Computed values

formula & space group & theory & cell volume per atom [A^3/atom] & measured \\
\hline
intermetallic SrCa$_2$Al & #123 & LDA & 33 & - \\
SrNiO3 & P6322 & r²SCAN+U & 14 & - \\
CoRhF6 & C2 & r²SCAN+U & 12 & - \\
Li$_2$HgSiSe$_4$ & #39 & PET-OMAD-S (machine-learned potential) & 24 & - \\
SrZn$_2$GaSi (strontium zinc gallium silicide) & #107 & MS0 & 19 & - \\
intermetallic Ca$_3$Au$_2$Zn & #123 & r2SCAN & 24 & - \\
UCu2Cs2S4 & C2/m & r²SCAN+rVV10 & 25 & - \\
W3S2 & I4/mmm & r²SCAN+rVV10 & 17 & - \\
SrTaSO7 & C2/m & r2SCAN & 13 & - \\
C$_7$H$_8$AuBrN$_2$ & #2 & r²SCAN+rVV10 & 11 & volume 11.68 Å³/atom (100 K, diffraction) \\
LuScB$_2$O$_6$ & #148 & r2SCAN & 11 & - \\
KNa$_2$HgF$_6$ (potassium sodium mercury fluoride) & #146 & r2SCAN & 16 & - \\